Crystal & Space group & Case & Theory & V/N [Å³/atom] & experiment \\
\hline
ordered Sn$_{0.125}$Si$_{0.875}$ & I-42m & under biaxial strain of -3% in the (001) plane & MACE-MPA-0 (machine-learned potential) & 22 & - \\
silver hexafluoroantimonate(V) (AgSbF$_{6}$) & R-3 & at 12 gigapascals & DFT (LDA) & 11 & AgSbF6 (Ia-3) at ambient pressure: volume = 14.93 Å³/atom (diffraction) \\
AlTh$_{2}$ & I4/mcm & - & DFT-r2SCAN & 28 & - \\
In$_{4}$NP$_{2}$As & R3m & at 8 gigapascals & DFT-PBEsol & 21 & - \\
PmTl$_{3}$Sb$_{2}$S$_{6}$ & C2/m & - & r²SCAN+rVV10 & 26 & - \\
TiSi5Mo2Ru4 & I4/mmm & - & DFT (LDA) & 13 & - \\
Ga$_{3}$Ru & P4$_{2}$/mnm & - & N12 & 17 & volume = 17.56 Å³/atom (diffraction) \\
WHf$_{4}$Se$_{6}$Te$_{4}$ & P3m1 & - & r²SCAN+rVV10 & 26 & - \\